Calculated properties

Sc₄CSeS₂ (space group Fmmm) by PET-OMAD-S (machine-learned potential) -> V/N 16.6 Å³ per atom
Mo₃Fe (space group Pm-3n) by HSE06 -> V/N 14.8 Å³ per atom
Cs₂K₂ZnBi₂ (space group R-3m) by optB88-vdW -> V/N 47.8 Å³ per atom
Cu2Te (space group P4/nmm) by r2SCAN+D3(BJ) -> V/N 16.8 Å³ per atom
Ca₄Mg₂Zn₃ (space group C2/m) by r2SCAN -> V/N 27.1 Å³ per atom
BaPbO₃ (space group R-3) by HSE06 -> V/N 17.3 Å³ per atom; vs lab value: BaPbO3 (C2/m): volume = 15.47 Å³/atom (diffraction)
TiCoRhAl (space group I-4m2) by PBEsol -> V/N 13.0 Å³ per atom
KMnW2O8 (space group P-1) by r2SCAN -> V/N 12.9 Å³ per atom
CdZn₂S₂Se (space group P6₃mc) by r2SCAN -> V/N 22.5 Å³ per atom
Si₃C (space group P-3m1), +2% uniaxial strain along [11-20] by PBEsol -> V/N 14.6 Å³ per atom
WRu₃CoSi₅ (space group P4mm), -2.4% biaxial strain in the (001) plane by PET-OMat-S (machine-learned potential) -> V/N 12.3 Å³ per atom
Na2ZrSO6 (space group R-3) by r2SCAN -> V/N 10.2 Å³ per atom
HfZrNiP (space group P2₁/m) by r2SCAN -> V/N 16.4 Å³ per atom
Ca₂NiPtN (space group P4/mmm) by PBEsol -> V/N 16.9 Å³ per atom
Sr₂ScBiO₆ (space group Fm-3m) by PBEsol -> V/N 13.9 Å³ per atom
TaMo₃Se₇Te (space group P3m1), at 4.5 GPa by r2SCAN+D3(BJ) -> V/N 19.8 Å³ per atom
LaYCo2Ge4 (space group Amm2) by r2SCAN -> V/N 18.4 Å³ per atom
HfNb (space group Cmmm) by PBEsol -> V/N 19.2 Å³ per atom
Ca3LaRh4Sn8 (space group Cm), at 2 GPa by r2SCAN -> V/N 22.0 Å³ per atom
InGaAlAs3 (space group Pmm2) by PBEsol -> V/N 24.4 Å³ per atom
SrTa₄C₄ (space group I4/m) by PBEsol -> V/N 13.8 Å³ per atom
SrAuCuGe₂ (space group I-4m2), +1.5% biaxial strain in the (001) plane by PET-OMat-S (machine-learned potential) -> V/N 20.9 Å³ per atom
Ti₂Mn₃Fe (space group P6₃/mmc) by r2SCAN -> V/N 13.2 Å³ per atom
LiY₇Ni₇TiF₄₀ (space group P1) by r2SCAN+U -> V/N 14.0 Å³ per atom